Values from experiment

[measured] Pd (Fm-3m, 4 atoms per cell, synthetic): volume of the unit cell = 58.85 Å³
[measured] C8H9 (C2/c, Z = 8, 123 K, diffraction): volume of the unit cell = 1137 Å³